| formula | symmetry | theory | result | experimental value |
|---|---|---|---|---|
| CuAu8Ga2 | #12 | DFT (r2SCAN) | E_above_hull 46 meV/atom; cohesion energy 3.41 eV atom⁻¹; DOS at EF 0.26 per eV per atom; unenhanced Sommerfeld coefficient γ 6.8 mJ/(mol K²); ρ_calc 14.91 g/cm^3; energy of formation including the spin-orbit interaction -0.054 eV atom⁻¹ | - |
| Hf2Mn3Co | #166 | DFT (r2SCAN) | E_above_hull 36 meV/atom; cohesion energy 4.74 eV atom⁻¹; DOS at EF 0.40 per eV per atom; unenhanced Sommerfeld coefficient γ 5.64 mJ/(mol K²); ρ_calc 10.47 g/cm^3; energy of formation including the spin-orbit interaction -0.219 eV atom⁻¹ | - |
| CaCuIn6 | P4/mmm | DFT (r2SCAN) | E_above_hull 56 meV/atom; cohesion energy 2.74 eV atom⁻¹; DOS at EF 0.31 per eV per atom; unenhanced Sommerfeld coefficient γ 5.76 mJ/(mol K²); ρ_calc 6.55 g/cm^3 | - |
| Mg8NiIn2 | #71 | DFT (r2SCAN) | E_above_hull 24 meV/atom; cohesion energy 2.19 eV atom⁻¹; DOS at EF 0.37 per eV per atom; unenhanced Sommerfeld coefficient γ 9.5 mJ/(mol K²); ρ_calc 3.47 g/cm^3 | - |
| Rb3Cu2PdCl9 | #164 | DFT (r2SCAN) | E_above_hull 7 meV/atom; cohesion energy 3.08 eV atom⁻¹; DOS at EF 0.16 per eV per atom; unenhanced Sommerfeld coefficient γ 5.7 mJ/(mol K²); ρ_calc 3.84 g/cm^3 | - |
| Ni6Zn5Sn | #65 | DFT (r2SCAN) | E_above_hull 35 meV/atom; cohesion energy 3.42 eV atom⁻¹; DOS at EF 0.38 per eV per atom; unenhanced Sommerfeld coefficient γ 10.9 mJ/(mol K²); ρ_calc 9.05 g/cm^3; energy of formation including the spin-orbit interaction -0.212 eV atom⁻¹ | - |
| Zr2SiAsS2 | #115 | DFT (r2SCAN) | E_above_hull 68 meV/atom; cohesion energy 5.46 eV atom⁻¹; DOS at EF 0.31 per eV per atom; unenhanced Sommerfeld coefficient γ 4.32 mJ/(mol K²); ρ_calc 5.49 g/cm^3 | - |
| ScTaRu | #63 | DFT (r2SCAN) | E_above_hull 50 meV/atom; cohesion energy 6.52 eV atom⁻¹; DOS at EF 0.81 per eV per atom; unenhanced Sommerfeld coefficient γ 5.76 mJ/(mol K²); ρ_calc 10.47 g/cm^3; energy of formation including the spin-orbit interaction -0.426 eV atom⁻¹ | - |
| YAu4Ga | #10 | DFT (r2SCAN) | E_above_hull 105 meV/atom; cohesion energy 3.92 eV atom⁻¹; DOS at EF 0.35 per eV per atom; unenhanced Sommerfeld coefficient γ 4.92 mJ/(mol K²); ρ_calc 13.42 g/cm^3; energy of formation including the spin-orbit interaction -0.478 eV atom⁻¹ | - |
| Pr21Fe8C12Bi7 | #225 | DFT (r2SCAN) | E_above_hull 0.0 meV/atom; DOS at EF 0.42 per eV per atom; unenhanced Sommerfeld coefficient γ 48.0 mJ/(mol K²); ρ_calc 7.53 g/cm^3; non-4f contribution to the total magnetic moment 0.00 μB per formula unit | - |
| Zn2Sn | #63 | DFT (r2SCAN) | E_above_hull 124 meV/atom; cohesion energy 1.94 eV atom⁻¹; DOS at EF 0.31 per eV per atom; unenhanced Sommerfeld coefficient γ 2.16 mJ/(mol K²); ρ_calc 7.39 g/cm^3; energy of formation including the spin-orbit interaction 0.126 eV atom⁻¹ | - |
| Rb5CeO4 | #65 | r2SCAN+rVV10 | E_above_hull 40 meV/atom; cohesion energy 3.86 eV atom⁻¹; DOS at EF 0.09 per eV per atom; unenhanced Sommerfeld coefficient γ 2.2 mJ/(mol K²); ρ_calc 3.60 g/cm^3 | - |
| CaAlSi | #194 | DFT (r2SCAN) | E_above_hull 0.0 meV/atom; cohesion energy 3.89 eV atom⁻¹; DOS at EF 0.35 per eV per atom; unenhanced Sommerfeld coefficient γ 2.49 mJ/(mol K²); ρ_calc 2.38 g/cm^3 | - |
| VRhIr4 | #65 | DFT (r2SCAN) | E_above_hull 48 meV/atom; cohesion energy 6.77 eV atom⁻¹; DOS at EF 0.65 per eV per atom; unenhanced Sommerfeld coefficient γ 9.18 mJ/(mol K²); ρ_calc 18.41 g/cm^3; energy of formation including the spin-orbit interaction -0.335 eV atom⁻¹ | - |
| HfNbAl | Imma | DFT (r2SCAN) | E_above_hull 59 meV/atom; cohesion energy 5.76 eV atom⁻¹; DOS at EF 0.89 per eV per atom; unenhanced Sommerfeld coefficient γ 6.33 mJ/(mol K²); ρ_calc 8.77 g/cm^3; energy of formation including the spin-orbit interaction -0.303 eV atom⁻¹ | - |
| MoPd6Pt | #38 | DFT (r2SCAN) | E_above_hull 74 meV/atom; cohesion energy 4.54 eV atom⁻¹; DOS at EF 0.82 per eV per atom; unenhanced Sommerfeld coefficient γ 15.52 mJ/(mol K²); ρ_calc 12.92 g/cm^3; energy of formation including the spin-orbit interaction -0.054 eV atom⁻¹ | - |
| LaNiBi2 | #129 | r2SCAN+rVV10 | E_above_hull 25 meV/atom; cohesion energy 4.20 eV atom⁻¹; DOS at EF 0.73 per eV per atom; unenhanced Sommerfeld coefficient γ 6.88 mJ/(mol K²); ρ_calc 9.88 g/cm^3; energy of formation including the spin-orbit interaction -0.622 eV atom⁻¹ | - |
| AgPbSn2Br8 | #10 | r2SCAN+rVV10 | E_above_hull 76 meV/atom; cohesion energy 2.82 eV atom⁻¹; DOS at EF 0.26 per eV per atom; unenhanced Sommerfeld coefficient γ 7.3 mJ/(mol K²); ρ_calc 5.03 g/cm^3; energy of formation including the spin-orbit interaction -0.705 eV atom⁻¹ | - |
| RhPt3Sn2 | #26 | DFT (r2SCAN) | E_above_hull 77 meV/atom; cohesion energy 5.22 eV atom⁻¹; DOS at EF 0.32 per eV per atom; unenhanced Sommerfeld coefficient γ 4.56 mJ/(mol K²); ρ_calc 15.17 g/cm^3; energy of formation including the spin-orbit interaction -0.343 eV atom⁻¹ | - |
| KCaCu2Cl6 | P-1 | r2SCAN+rVV10 | E_above_hull 83 meV/atom; cohesion energy 3.54 eV atom⁻¹; DOS at EF 0.86 per eV per atom; unenhanced Sommerfeld coefficient γ 20.4 mJ/(mol K²); ρ_calc 2.55 g/cm^3 | - |
| ordered Ba0.5Sr1.5In | #26 | DFT (r2SCAN) | E_above_hull 10 meV/atom; cohesion energy 2.46 eV atom⁻¹; DOS at EF 0.57 per eV per atom; unenhanced Sommerfeld coefficient γ 4.02 mJ/(mol K²); ρ_calc 4.24 g/cm^3 | - |
| Y5Sn3 | I4/mcm | DFT (r2SCAN) | E_above_hull 48 meV/atom; cohesion energy 4.62 eV atom⁻¹; DOS at EF 0.52 per eV per atom; unenhanced Sommerfeld coefficient γ 9.84 mJ/(mol K²); ρ_calc 5.88 g/cm^3; energy of formation including the spin-orbit interaction -0.820 eV atom⁻¹ | Y5Sn3 (P63/mcm): formation enthalpy -0.7545 eV/atom (calorimetry) |
| Sr2AmVO6 | Fm-3m | DFT (r2SCAN) | E_above_hull 175 meV/atom; cohesion energy 5.72 eV atom⁻¹; DOS at EF 0.22 per eV per atom; unenhanced Sommerfeld coefficient γ 5.2 mJ/(mol K²); ρ_calc 6.82 g/cm^3; energy of formation including the spin-orbit interaction -2.997 eV atom⁻¹ | - |
| ZnIn2Ga9 | P4/mmm | DFT (r2SCAN) | E_above_hull 119 meV/atom; cohesion energy 2.54 eV atom⁻¹; DOS at EF 0.39 per eV per atom; unenhanced Sommerfeld coefficient γ 11.2 mJ/(mol K²); ρ_calc 6.56 g/cm^3 | - |